Computed values

Q: What does r²SCAN+rVV10 shifted to the HSE06 gap give for C8H6Cu2I2N2 (P21/c)?
A: The computed blueshift of the absorption onset from the bandgap is 0.08 eV, the optical absorption edge at 10 μm⁻¹ (direct transitions only) is 2.13 eV, the coefficient of direct absorption for 589 nm light is 8.4 per μm and the photovoltaic efficiency limit of a 0.5 μm film from direct optical transitions is 24.6 %.

Task: estimate the r²SCAN+rVV10 result for amorphous Sn54Al24Zn22 oxide (remark: a learned potential made the glass).
Answer: gravimetric density 5.767 g/cm3, Young's modulus E 129.106 GPa, average number of nearest neighbors per cation 5.274, average distance between bonded atoms 1.999 Å and ΔE_form -2.046 eV per atom

Q: What does r²SCAN give for AuAlSn (P4/nmm)?
A: The worst-axis ρ0λ is 16.3 ×10⁻¹⁶ Ω m².

Task: estimate the rVV10 result for C46H54Si2 (P-1) (at 2 GPa).
Answer: lattice constant a 7.638 Å, b lattice parameter 8.027 Å, c-axis lattice parameter 15.50 Å, volumetric mass density 1.316 g/cm3, mean nearest-neighbour distance 1.153 Å and distance from silicon to the closest atom in its first coordination shell 1.826 Å
As measured, C46H54Si2 (P-1) has a = 8.032, b = 8.431, c = 16.362 Å (single crystal, 123 K, single-crystal X-ray diffraction, on the paper's own axes).

Q: What does r²SCAN give for monoclinic ordered RhSb0.75As0.25 (Pm, #6)?
A: The DOS at the Fermi level is 0.40 per eV per atom.

Task: estimate the SevenNet-l3i5 (machine-learned potential) result for ScTiNi4Al2 (P-6m2).
Answer: volume 13.9 A^3/atom

Q: What does r²SCAN+rVV10 give for cubic ordered Zr0.25Ti0.75N (Pm-3m, #221)?
A: The shear modulus μ is 187 GPa and the elastic modulus is 461 GPa.

Q: What does GGA-PBEsol give for trigonal RhC6N6H3 (P-31m, #162)?
A: The lowest zone-center optical phonon frequency (negative if imaginary) is 104.6 cm-1.